Calculated properties

Within r²SCAN, a (011)-oriented surface of orthorhombic H1 La2 Li1 O3 (space group Immm) (terminated by LiH over O, from the bulk band edges) is found to have a valence band maximum below the vacuum level of 5.3 eV.
Within r²SCAN, the 119Sn Mössbauer parameters of hexagonal Ca1 In1 Sn1 (space group P6_3/mmc) is found to have an isomer shift at Sn nuclei (CaSnO3 or SnO2 standard) of 2.00 mm/s, a quadrupolar splitting for Sn of 0.47 mm/s, a principal EFG component Vzz at the Sn site of -5.68 ×10²¹ V/m² and a quadrupole asymmetry parameter for tin of 0.00.
Within r²SCAN+U, monoclinic Bi1 Cu1 O5 Ru1 (space group C2/c) is found to have a distance to the convex hull of 123 meV per atom, a density ρ of 7.13 g/cc and a DFT+SOC formation energy of -0.996 eV/atom.
Within r²SCAN, NiAs-type ScTe (space group P63/mmc) is found to have a spin polarization of the current (negative for minority spin) of 0.00 %, a minimum directional plasma frequency of 2.66 eV, a maximum directional plasma frequency ωp,max of 3.80 eV, a resistivity–mean free path product of 20.2 10⁻¹⁶ Ω m², a ρλ along the best axis of 13.5 10⁻¹⁶ Ω m² and a ρ × λ (worst-case axis) of 26.8 10⁻¹⁶ Ω m².
monoclinic Ag3 Zn8 (space group C2/m) was studied in r²SCAN, where its softest optical mode frequency at q = 0 (negative if unstable) equals 58.96 cm-1.
Within r²SCAN+rVV10, monoclinic Br3 Cu1 Na1 Tl1 (space group P2_1/m) is found to have an energy offset between the first and second valence bands of 0.10 eV.
trigonal C4 Ta2 Ti3 (space group P-3m1) (spin-orbit: if heavy) was studied in Ziman's formula (on r²SCAN's electron-phonon coupling, with PBEsol's spin-orbit correction), where its temperature coefficient of the phonon-limited resistivity at 300 K (r2SCAN, with any spin-orbit correction) equals 0.497 % per K.
trigonal As2 K2 S6 Zr1 (space group P-3) was studied in r²SCAN+rVV10, where its ab-plane hole mass equals 1.1 mₑ and its effective hole mass along the crystallographic c axis equals 5.3 mₑ.
monoclinic Au2 F8 Pt1 (space group P2_1/c) was studied in r²SCAN, where its distance to the convex hull equals 56 meV per atom, its cohesion energy equals 2.96 eV/atom, its density ρ equals 8.19 g/cc and its DFT+SOC formation energy equals -1.198 eV/atom.
orthorhombic Ag2 Ga5 Mg1 (space group Pbam) was studied in GGA-PBEsol, where its lattice parameter along the a axis equals 5.608 angstrom, its cell parameter along the b axis equals 12.58 angstrom and its cell length c equals 3.939 angstrom.
Within MPB, on r²SCAN with the gap of HSE06, Hf4TiSn3O16 (space group P1) is found to have a lower wavelength bound of a waveguide's anomalous-dispersion regime of 578 nm.
monoclinic Na2 S3 Sn2 (space group Cm) was studied in r²SCAN+rVV10, where its hole effective mass along the a axis equals 0.48 mₑ, its hole effective mass along [010] equals 1.1 mₑ and its hole effective mass mh* normal to the (001) plane equals 3.7 mₑ.
Within r²SCAN, a (010)-oriented surface of orthorhombic Na2 Pt1 Se2 (space group Cmc2_1) (terminated by Se over Na) is found to have a height of occupied surface states above the valence-band maximum (VBM) of 0.53 eV and a mean of the two principal surface stresses (tension positive) of 0.0 N/m.
Within r²SCAN, orthorhombic Ca1 F6 Sr2 (space group Immm) is found to have an RMS atomic displacement (F, a axis, 298 K) of 0.101 angstrom, an rms displacement u_rms of F along [010] at T = 298 K of 0.099 angstrom and a square root of the c-axis mean-square displacement (MSD) of F at 298 K of 0.099 angstrom.
Within GGA-PBEsol, cubic In1 Mg1 Y2 (space group Fm-3m) is found to have a C44 of 56.91 GPa and a Poisson's ratio (Voigt–Reuss–Hill average) of 0.271.
rhombohedral Ag1 In1 Sn1 (space group R3m) was studied in RPA@r²SCAN, where its formation enthalpy equals 0.1 eV/atom.
Within r²SCAN+U, orthorhombic Bi1 Ca1 Cr2 O8 (space group F222) is found to have a principal EFG component Vzz at the Ca site of 0.47 ×10²¹ V/m², a quadrupole asymmetry parameter for calcium of 0.02, a Ca quadrupolar coupling constant CQ (absolute value) of 0.468 MHz, a highest-frequency Ca NQR line of 0.100 MHz, a principal EFG component Vzz at the Bi site of 1.09 ×10²¹ V/m² and a quadrupole asymmetry parameter for bismuth of 0.49.
trigonal Br1 Ir1 Se1 (space group P3m1) was studied in r²SCAN+rVV10, where its formation enthalpy equals -0.3 eV/atom.
Within r²SCAN, Ag5In2 (space group C2/c) is found to have a DOS at EF of 0.31 per eV per atom.
tetragonal Ag2 Pb1 S4 Zn1 (space group I-4) (biaxial ε∥ = -1.5%, (001) plane) was studied in LDA, where its cell volume per atom equals 22 Å3/atom.
monoclinic As2 La6 Sb1 Se3 (space group C2/m) was studied in r²SCAN+rVV10, where its ratio of absorption cross-section to particle volume for a small sphere suspended in water at wavelengths of 400 to 700 nm equals 9.8 μm²/μm³ and its ratio of absorption cross-section to particle volume for a small sphere suspended in water at wavelengths of 700 to 1350 nm equals 20 μm²/μm³.
orthorhombic Cu1 Ni1 Pd1 Ta1 (space group Pmm2) (superlattice, 2/2 stacking) was studied in r²SCAN, where its cell volume per atom equals 14 Å3/atom.
Within HSE, orthorhombic Cl1 O2 Pb1 Sb1 (space group Cmcm) is found to have a computed energy gap of 2.8 eV.
Within r²SCAN, rhombohedral La2 Rh5 Zn12 (space group R-3m) is found to have a L* (CIELAB colour) of 79, a CIELAB a* (+ red, − green) of 2, a b* coordinate in CIELAB colour space of 0.00 and a CIELAB chroma of 2.
trigonal Li1 P2 Pd2 Y1 (space group P-3m1) was studied in r²SCAN, where its plasma energy ħω_p equals 5.37 eV, its rms Fermi velocity ⟨v_F²⟩^(1/2) equals 6.72 ×10⁵ m/s, its product of resistivity and mean free path equals 11.8 ×10⁻¹⁶ Ω m², its minimum plasma frequency equals 4.99 eV, its maximum plasma frequency equals 5.55 eV and its resistivity × MFP along the best axis equals 10.7 ×10⁻¹⁶ Ω m².
Within r²SCAN+rVV10, C12H9BrCl2N2O4 (space group P-1) is found to have a computed energy gap of 3.3 eV.
tetragonal Rh2 Si1 Zn2 (space group P4/mbm) was studied in r²SCAN, where its principal EFG component Vzz at the Rh site equals 5.48 ×10²¹ V/m², its quadrupole asymmetry parameter for rhodium equals 0.43, its principal EFG component Vzz at the Zn site equals -5.05 ×10²¹ V/m², its quadrupole asymmetry parameter for zinc equals 0.98, its Zn quadrupolar coupling constant CQ (absolute value) equals 14.9 MHz and its highest-frequency Zn NQR line equals 3.95 MHz.
Within r²SCAN, the (116) surface of TiGa2 (space group I41/amd) is found to have a hydrogen adsorption energy calculated with the r²SCAN functional of -0.51 eV, a sulfur adsorption energy calculated with the r²SCAN functional of -2.18 eV and an E_ads(H) − E_ads(S) (r2SCAN) of 1.67 eV.
NaCr2OF5 (space group Pmc21) was studied in r²SCAN+U, where its net magnetic moment μ equals 0.0 μB/atom.
Within r²SCAN, monoclinic F5 Na1 Pa1 (space group C2/c) is found to have an electron density-of-states effective mass of 50 mₑ, a CB effective density of states at 300 K of 8.8e+21 cm⁻³, a ΔE to next CB (same spin) of 0.01 eV, a hole density-of-states effective mass of 42 mₑ and a 300 K effective density of valence-band states NV of 6.9e+21 cm⁻³.
Co3Ru on a ZrO2 substrate was studied in r²SCAN (remark: a learned potential made the glass; this method failed a lab check: effective work function on HfO₂), where its EWF equals 4.505 eV.
type-I clathrate Ba4Cu3Ge20 was studied in vdW-DF3-opt2, where its cell volume per atom equals 23 Å3/atom. Experimentally, it has a volume of 22.53 Å³/atom (diffraction).